compound	symmetry	case	functional	remark	result
HfTiSnC	P63mc, #186	-	DFT (r2SCAN)	-	Sn 5p-band center vs. EF (occupied states) -3.48 eV; 2p-projected electron count per C site in the occupied bands 3.3; C 2p-band center vs. EF (occupied states) -3.84 eV
rubidium tetracyanoplatinate	Imma, #74	Er-for-Pt substitution (Er_Pt), in equilibrium with the phases into which the crystal would decompose	r²SCAN with HSE06 band edges	further charges may be stable	E_form at the VBM (q = +1) 2.22 eV
Nb2ReAu	P4/nmm, #129	-	DFT (r2SCAN)	-	D_calc 13.95 g/cm³; cohesive energy 6.15 eV/atom; total DOS at the Fermi energy 0.572 per eV per atom
SnSiSe4	P-42c, #112	-	r²SCAN and r²SCAN+rVV10	signs depend on the cell's orientation	EO coefficient r41 -3.58 pm/V; EO coefficient r63 -2.83 pm/V
BaPtZnGa	R3m, #160	-	DFT (r2SCAN)	-	heat of formation -0.7 eV/atom
LaRhBi2	C2/c, #15	-	r²SCAN+rVV10	-	Fermi-level DOS including spin-orbit effects 0.61 per eV per atom
perovskite lanthanum scandate	-	-	an estimate of Ce³⁺'s light (r²SCAN+U ΔSCF and a learned potential's force constants, scaled to measurement)	-	estimated Ce³⁺ 5d→4f emission energy 3.37 eV
ZrIr4Zn2Sn	P4/mmm	-	DFT (r2SCAN)	-	R(450 nm) 53 %; R(550 nm) 50 %; R(633 nm) 52 %; R(650 nm) 52 %
PdSnI4	C2/c, #15	-	r²SCAN+rVV10	-	average QTAIM atomic volume of Pd 21.9 Å³; average QTAIM atomic volume of Sn 25.4 Å³; average QTAIM atomic volume of I 42.0 Å³
Rb2SnAs2S6	P-3, #147	-	r²SCAN with spin–orbit coupling	-	hole-band spin splitting 0.00 meV; α (VB spin splitting) 0.00 eV Å; magnitude of the conduction-band spin splitting 0.00 meV; linear spin-splitting coefficient of the conduction band 0.00 eV Å
CoAlCrBSe6	P-3, #147	-	r²SCAN+rVV10	-	volume per atom 20 Å³ per atom
cubic Nb(110)/cubic CoSi2(111)	-	-	r²SCAN+rVV10	-	W_sep 4.13 J/m2; shortest interfacial contact distance 2.46 Å; contact potential difference Φ(Nb) − Φ(CoSi2) -0.532 eV
Sr3VBr8	C222, #21	-	r²SCAN+U+rVV10	-	net magnetization 0.2 μB per atom
HfS2/MoSSe vdW heterojunction	-	-	r²SCAN+rVV10 with HSE06 band edges	this method failed a lab check: barrier for holes	valence band offset of MoSSe with respect to HfS2 1.262 eV
(11-20) Y3CuSiS7 surface	P63, #173	Y termination above YS	DFT (r2SCAN)	-	out-of-plane displacement of outer yttrium atoms (positive away from the slab centre) -0.36 Å
Cr2Te3	P-31c	-	r²SCAN with spin-orbit coupling in second variation	-	r2SCAN orbital moment on the atom with the largest magnetic moment -0.004 μ_B
Sr5(BO3)3Br	C2221	-	DFT (r2SCAN)	-	Froehlich coupling parameter of the electron polaron 3.16; polaronic binding energy of a conduction electron 145 meV; electron polaron mass 1.0 mₑ; Fröhlich coupling constant α for holes 8.59; effective longitudinal optical phonon frequency 44 meV
CrMnB3	Cmcm, #63	-	DFT (r2SCAN)	-	theoretical band gap 0.0 eV
Li2GeAs2	P21/c, #14	-	DFT (r2SCAN)	-	density-of-states mass of conduction electrons 2.9 mₑ; CB effective density of states at room temperature 1.3e+20 cm^-3; gap to the next-higher conduction band 0.00 eV; hole effective mass 0.66 mₑ; mh* (DOS) 0.73 mₑ; effective density of states in the valence band at room temperature 1.6e+19 cm^-3
magnesium pyrovanadate	P-1, #2	Li-for-Mg substitution (Li_Mg), site 2i at 0.01 0.29 0.08	r²SCAN with HSE06 band edges	further charges may be stable	no. of unpaired electrons for defect charge +3 0.00; no. of unpaired electrons for defect charge +2 1; no. of unpaired electrons for defect charge -1 0.00
B2 RuZr	Pm-3m, #221	-	DFT (LDA)	-	mean density of states in a window of roughly ±0.2 eV centred on EF 0.323 states/eV per atom; average vF 7.002 10⁵ m/s
Pa2N2Po	I4/mmm, #139	-	hybrid DFT (HSE06)	-	theoretical band gap 0.0 eV
Na2PaBr6	P-31c, #163	-	r²SCAN+rVV10	-	unsigned on-site spin magnetic moment (Pa, w/ SOC) 0.90 μ_B; total spin moment M_spin with spin–orbit coupling (SOC) 0.94 μB per formula unit
Zn2RuCl8	P-1	-	hybrid DFT (HSE06)	-	theoretical band gap 1.8 eV
GaAlN2	Pmc21	interstitial N	r²SCAN with HSE06 band edges	further charges may be stable	acceptor ionization energy (0/1-) 2.87 eV; (0/1-) charge transition level below the CBM 1.51 eV
double perovskite Ba2ZnMoO6	-	free holes	r²SCAN with spin–orbit coupling	-	thermoelectric power at 900 K and a carrier density of 1e+18 cm⁻³ 856 μV/K; thermoelectric power at 900 K and a carrier density of 1e+19 cm⁻³ 658 μV/K; thermoelectric power at 900 K and a carrier density of 1e+20 cm⁻³ 459 μV/K; thermoelectric power at 900 K and a carrier density of 1e+21 cm⁻³ 262 μV/K
KAuICl	R3m, #160	-	WC	-	reciprocal of the direction-averaged inverse hole effective mass 1.582 mₑ
BaCaSn	Pnma	-	DFT (r2SCAN)	-	energy separation between the two highest valence bands 0.00 eV
Y4Se5S	C2/m	-	r²SCAN+rVV10	-	energy separation between the two highest valence bands 0.25 eV
Na2PaCl6	P42/mnm, #136	-	r²SCAN+rVV10	-	mean Bader charge on sodium atoms 0.89 e; mean Bader charge on protactinium atoms 2.52 e; mean Bader charge on chlorine atoms -0.72 e
Ni2IrGa	P4/mmm, #123	-	DFT (r2SCAN)	-	absolute value of eQV_zz/h at the gallium nucleus 18.1 MHz; maximum gallium nuclear quadrupole resonance (NQR) frequency 9.07 MHz
La4Cd3Ga	R-3m, #166	-	DFT (r2SCAN)	without LO-TO splitting	highest phonon wavenumber at q = 0 (without LO–TO splitting) 118 1/cm